Calculated properties

NiP4O11 (P-1, triclinic) by r2SCAN+U => nearest neighbours (P–O) 1.45 Å, nearest neighbours (Ni–O) 1.98 Å
Rb2AuCuSe2 (C2/m), +2% uniaxial strain along [001], other dimensions held by PBEsol => lowest optical phonon at the zone centre (negative if imaginary) 23.76 cm⁻¹, mean electronic relative permittivity 4.945, long-wavelength refractive index (mean over directions) 2.224
Y2RhZn3 intermetallic (Cm, monoclinic) by r2SCAN => plasma frequency 3.54 eV, rms Fermi velocity 3.84 ×10⁵ m/s, resistivity times mean free path 17.4 ×10⁻¹⁶ Ω m², lowest plasma frequency 2.63 eV, highest plasma frequency 4.70 eV, resistivity times mean free path along best axis 11.4 ×10⁻¹⁶ Ω m²
RhCuSn4 (I4/mcm) by r2SCAN => field gradient Vzz (Sn) -5.15 ×10²¹ V/m², field gradient's asymmetry (Sn) 0.79
nickel indium oxide NiInO3 (P31c, trigonal) by r2SCAN+U => formation energy -1.42 eV/atom
Y2ZnS4 (Pnma), S on Zn's site by r2SCAN with HSE06 band edges => emission width at 300 K (electron capture at charge -1) 0.47 eV
copper tantalum oxide CuTa2O6 (P-1, triclinic), temperature: 600 K by r2SCAN => lattice thermal conductivity within one 100 nm grain (a) 4.7 W/(m K), lattice thermal conductivity within one 100 nm grain (b) 4.0 W/(m K), lattice thermal conductivity within one 100 nm grain (c) 3.6 W/(m K)
aluminum tungsten molybdenum oxide AlW2MoO8 (P2/c, monoclinic) by r2SCAN+U => shear modulus 91.3 GPa, Young's modulus 240 GPa, Poisson ratio 0.32, density 7.91 g/cm³, hydrostatic bulk modulus 214 GPa, universal anisotropy index 0.39
Sc4SnN2Se (P-6m2) by PBEsol => elastic constant C33 247.8 GPa, elastic constant C44 87.10 GPa, Poisson's ratio (Hill average) 0.215, longitudinal speed of sound in a polycrystal 6.743 km/s, transverse speed of sound in a polycrystal 4.062 km/s, elastic Debye temperature 533.4 K
zinc beryllium telluride Zn3BeTe4 (P-43m, cubic), temperature: 300, grain: 20 by PBEsol => lattice thermal conductivity in its best direction at 300 K by the Boltzmann equation in PBEsol 16.45 W/(m K), mean lattice thermal conductivity with one isotope of each element at 300 K by the Boltzmann equation in PBEsol 17.21 W/(m K), share of the heat-carrying phonons' scattering that is by four-phonon collisions at 300 K by the Boltzmann equation in PBEsol 16.8 %, free path beyond which half of the heat is carried at 300 K by the Boltzmann equation in PBEsol 357.3 nm, lattice thermal conductivity along a at 300 K by the Boltzmann equation in PBEsol 16.45 W/(m K), lattice thermal conductivity along b at 300 K by the Boltzmann equation in PBEsol 16.45 W/(m K)
La2NiZn3Ga4 intermetallic (P-4m2, tetragonal) by r2SCAN => mean Bader charge (La) 1.49 e, mean Bader charge (Ni) -0.55 e, mean Bader charge (Zn) -0.32 e, mean Bader charge (Ga) -0.36 e
SrCuScSe2S (Cmcm, orthorhombic), hole-type charge carriers by HSE06 + SOC => Seebeck coefficient at 300 K (doping 1e+18 per cm³) 429 μV/K, Seebeck coefficient at 300 K (doping 1e+19 per cm³) 240 μV/K, Seebeck coefficient at 300 K (doping 1e+20 per cm³) 105 μV/K, Seebeck coefficient at 300 K (doping 1e+21 per cm³) 44 μV/K
ZrZn3 intermetallic (P63/mmc, hexagonal) by r2SCAN => states at the Fermi level per eV per atom of its element (Zr 4d) 1.09, states at the Fermi level per eV per atom of its element (Zn 3d) 0.015
CuTaF6 (R-3) by r2SCAN + SOC (remark: The undoped crystal's own electrons and holes change the coefficient by 10 μV/K or more up to 10¹⁹ per cm³ at 900 K, and the second set's often at heavier doping and lower temperature too. Those values hang on the gap, and on giving electrons and holes the same relaxation time. r2SCAN usually makes a gap too narrow. HSE06 gives these bands a gap of 2.69 eV; The holes are so heavy that they may hop rather than move in bands, which the calculation assumes) => undoped Seebeck coefficient (600 K) 328 μV/K, undoped Seebeck coefficient (900 K) 228 μV/K
VFe2Rh3 (Cmmm) by r2SCAN => resistivity times mean free path along worst axis 15.0 ×10⁻¹⁶ Ω m², spin polarisation of current 19 %
hafnium gold gallium nitride Hf4AuGaN2 (P-6m2, hexagonal) by r2SCAN => formation energy -1.20 eV/atom
SrCa2TeSe2 (Cm, monoclinic) by optB88-vdW (remark: doubtful) => electron effective mass 0.38 m_e
In2TeO6 (P321, trigonal), v_O defect, 6g site at (0.13, 0.59, 0.27) by DD-RSH-CAM (remark: further charges may be stable) => transition level above valence band (+2/+1) 3.11 eV, transition level below conduction band (+2/+1) 1.32 eV, transition level above valence band (+1/0) 3.31 eV, transition level below conduction band (+1/0) 1.12 eV
nickel zirconium oxide NiZrO3 (R-3, rhombohedral) by GW (G0W0@r2SCAN) => theoretical band gap 4.31 eV
copper indium gallium sulfide Cu2InGaS4 (I-4, tetragonal), (110) surface, top layer CuInS2, then S, from the bulk band edges by HSE06 => surface ionization energy 5.88 eV
yttrium nickel germanide Y3Ni2Ge4 (C2/m, monoclinic) by r2SCAN => theoretical band gap 0.00 eV
Li4BaAg2 intermetallic (P42/mnm, tetragonal) by r2SCAN => field gradient Vzz (Li) 0.07 ×10²¹ V/m², field gradient's asymmetry (Li) 0.21, quadrupole coupling size (Li) 0.064 MHz, highest NQR line (Li) 0.032 MHz, field gradient Vzz (Ba) -2.59 ×10²¹ V/m², field gradient's asymmetry (Ba) 0.81
Mo0.367Ga0.633As (F-43m, cubic), randomly substituted solid solution by r2SCAN (remark: The cell didn't keep the structure that is given, since its atoms moved up to 1.0 Å from their sites, so its values are those of a distorted form) => mixing energy 28.0 meV/atom, interaction parameter 0.241 eV per shared site, net spin moment 0.08 μB/atom, density 5.72 g/cm³, volume above Vegard's law -2.5 %
FrYSiS4 (P212121, orthorhombic) by r2SCAN+rVV10 => electrons per atom (filled shells, Y 4d) 1.7, electrons per atom (filled shells, Si 3p) 2.2, electrons per atom (filled shells, S 3p) 4.8, band centre from the valence band top (filled shells, S 3p) -1.78 eV
C14H23NOSi (P-1, triclinic) by r2SCAN+rVV10 => mean Bader charge (N) -1.29 e, mean Bader charge (H) 0.01 e, mean Bader charge (Si) 3.03 e, mean Bader charge (C) -0.05 e, mean Bader charge (O) -1.40 e
Mg3B6C8 (C2221, orthorhombic) by the RPA on formation and cohesion (on r2SCAN's orbitals) => cohesive energy by the RPA 5.75 eV per atom, formation energy by the RPA -0.19 eV per atom
SnGe3C2 (P3m1), +1.6% biaxial strain in the (0001) plane by PET-OMAD-S (machine-learned potential) => volume 17.1 Å³/atom
ZrPtGe (Pnma) by r2SCAN + SOC (remark: The undoped crystal's own electrons and holes change the coefficient by 10 μV/K or more up to 10²⁰ per cm³ at 300 K, up to 10²¹ at 600 K and up to 10²¹ at 900 K, and the second set's often at heavier doping and lower temperature too. Those values, of which some even have their sign reversed, hang on the overlap, and on giving electrons and holes the same relaxation time. HSE06 gives these bands no gap) => undoped conductivity over relaxation time (300 K) 15 ×10¹⁸ per Ω m s, undoped conductivity over relaxation time (600 K) 20 ×10¹⁸ per Ω m s, undoped conductivity over relaxation time (900 K) 26 ×10¹⁸ per Ω m s
Ag2CdIn2 intermetallic (C2/m, monoclinic) by r2SCAN => electrons per atom (filled shells, Ag 4d) 9.8, band centre from the Fermi level (filled shells, Ag 4d) -5.64 eV, electrons per atom (filled shells, Cd 4d) 10, band centre from the Fermi level (filled shells, Cd 4d) -9.65 eV, electrons per atom (filled shells, In 5s) 1.3, band centre from the Fermi level (filled shells, In 5s) -5.88 eV
LaRh2Zn2B (P4/mmm) by PBEsol => formation energy -0.56 eV/atom
FeCuC5N6O (I4mm) by HSE06 => theoretical band gap 3.91 eV
L10 PtHg by optB86b-vdW => lattice constant a 2.997 Å, lattice constant c 3.926 Å [experiment: a = 2.971, c = 3.825 Å (diffraction)]